DFT results

| Formula | Space group | System | Functional | Remark | Highest-frequency Γ mode without LO–TO splitting [cm-1] | experimental value |
|---|---|---|---|---|---|---|
| Zr4Hf4SiGe3 | I4mm, no. 107 | - | r2SCAN | without LO-TO splitting | 323 | - |
| LaMnN2 | Pmmn | - | r2SCAN | without LO-TO splitting | 627 | - |
| Ga2SiTe | I-42d, no. 122 | -2% [001] uniaxial strain | PBEsol | without LO-TO splitting | 401 | - |
| Mg3Zn2O5 | I4/mmm | +5.4% shear strain between [001] and [100] | PBEsol | without LO-TO splitting | 608 | - |
| ZnInGaTeSe3 | P1, no. 1 | - | r²SCAN+rVV10 | without LO-TO splitting | 241 | - |
| AgInSn | Cm, no. 8 | - | PET-OMat-S (machine-learned potential) | without LO-TO splitting | 97 | - |
| Nb2CoAl3 | Cmmm, no. 65 | - | MACE-MPA-0 (machine-learned potential) | without LO-TO splitting | 347 | - |
| 3R-copper(I) gallium oxide | - | - | r²SCANh | without LO-TO splitting | 740 | highest zone-centre phonon 729 cm⁻¹ (rhombohedral delafossite, Raman spectroscopy) |
| RhPdNiAl | F-43m, no. 216 | - | SevenNet-l3i5 (machine-learned potential) | without LO-TO splitting | 277 | - |
| Ba2MnTeO6 | Fm-3m, no. 225 | -0.75% (001) biaxial strain | PBEsol | not the ground state; without LO-TO splitting | 556 | - |
| Au4AgSn3 | Pmm2, no. 25 | - | r2SCAN | without LO-TO splitting | 169 | - |
| ZrPtSe2Te2 | P3m1, no. 156 | - | r²SCAN+rVV10 | without LO-TO splitting | 242 | - |
| LuAuSSe | R-3m, no. 166 | - | r2SCAN | without LO-TO splitting | 294 | - |
| ordered BaMg0.75Cd0.25 | P4/mmm, no. 123 | - | PBEsol | without LO-TO splitting | 157 | - |
| Y2BiO2 | I4/mmm, no. 139 | +3% [100] uniaxial strain | r2SCAN | doubtful: the k-mesh, or the interpolation on it, may be too coarse; without LO-TO splitting | 533 | - |
| GaSb4P2As3 | I-4m2, no. 119 | - | r2SCAN | without LO-TO splitting | 328 | - |